First-principles data

TiZr<sub>3</sub>Mo<sub>2</sub>C<sub>3</sub> in P3m1 by MACE-MPA-0 (machine-learned potential) (remark: without LO-TO splitting) -> ω<sub>max</sub>(Γ) 464 cm^-1
CsPdBr<sub>3</sub> in C2/m, +3% biaxial strain in the (100) plane by r2SCAN+D3(BJ)-ATM (remark: without LO-TO splitting) -> ω<sub>max</sub>(Γ) 258 cm^-1
CuAl2O4 in Cm by DFT (r2SCAN) (remark: without LO-TO splitting) -> ω<sub>max</sub>(Γ) 770 cm^-1
BiSbTe3 in P2/m by r2SCAN+rVV10 (remark: without LO-TO splitting) -> ω<sub>max</sub>(Γ) 161 cm^-1 [observed: BiSbTe3 (alloy, R-3m): highest zone-centre phonon = 155.5 cm⁻¹ (Raman)]